The ionization potential of the indium (In) atom is 5.79 eV. The ionization potential of selenium (Se) is 9.75 eV. Boron (B) has an ionization potential of 8.30 eV. The measured ionization potential of silicon (Si) is 8.15 eV. The element tungsten (W) has an ionization potential of 7.86 eV. The ionization potential of fluorine (F) is 17.42 eV.